DFT results

[PBEsol+DMFT] hexagonal Ir3Ni3Ge2Si (P-62m): electronic heat capacity coefficient γ = 12.789 mJ/(mol K²)
[PBEsol+DMFT] NiAgIn (Imma): electronic heat capacity coefficient γ = 3.543 mJ/(mol K²)
[PBEsol+DMFT] CuAl2-type dichromium boride (Cr2B): electronic heat capacity coefficient γ = 7.983 mJ/(mol K²); vs expt.: Cr2B (Fddd): Sommerfeld coefficient 11.1 mJ/(mol K²) (from 2 to 10 K, from the heat capacity, on a polycrystal)
[PBEsol+DMFT] monoclinic ordered TiAsTe0.75Se0.25 (C2): electronic heat capacity coefficient γ = 0.822 mJ/(mol K²)
[PBEsol+DMFT] monoclinic Ca2CoPt3 (C2/m): electronic heat capacity coefficient γ = 11.850 mJ/(mol K²)
[PBEsol+DMFT] cubic WMn2Ga (Fm-3m): electronic heat capacity coefficient γ = 16.184 mJ/(mol K²)
[PBEsol+DMFT] hexagonal FeZn2Al6 (P-62m), -0.5% biaxial strain in the (0001) plane: electronic heat capacity coefficient γ = 11.880 mJ/(mol K²)
[PBEsol+DMFT] hexagonal VCoGe (P63/mmc): electronic heat capacity coefficient γ = 11.697 mJ/(mol K²)
[PBEsol+DMFT] orthorhombic ordered TiI2.5Br0.5 (Amm2), +1% biaxial strain in the (001) plane: electronic heat capacity coefficient γ = 24.684 mJ/(mol K²)
[PBEsol+DMFT] PdSbAs (Pmn21), +1.6% biaxial strain in the (001) plane: electronic heat capacity coefficient γ = 3.450 mJ/(mol K²)
[PBEsol+DMFT] monoclinic Rh3Co4Ni (Pm), +6.75% shear strain between [100] and [010]: electronic heat capacity coefficient γ = 82.00 mJ/(mol K²)
[PBEsol+DMFT] cubic RhNiZn2 (Fm-3m): electronic heat capacity coefficient γ = 4.624 mJ/(mol K²)
[PBEsol+DMFT] trigonal HfVMo2N4 (P3m1), +0.5% biaxial strain in the (0001) plane: electronic heat capacity coefficient γ = 16.240 mJ/(mol K²)
[PBEsol+DMFT] cubic TiCo4Cu (F-43m): electronic heat capacity coefficient γ = 61.86 mJ/(mol K²)
[PBEsol+DMFT] trigonal HfNbSe2Te2 (P3m1): electronic heat capacity coefficient γ = 10.686 mJ/(mol K²)
[PBEsol+DMFT] TiTaCN (R3m), (11-20) surface, 4.6 Å film: electronic heat capacity coefficient γ = 5.924 mJ/(mol K²)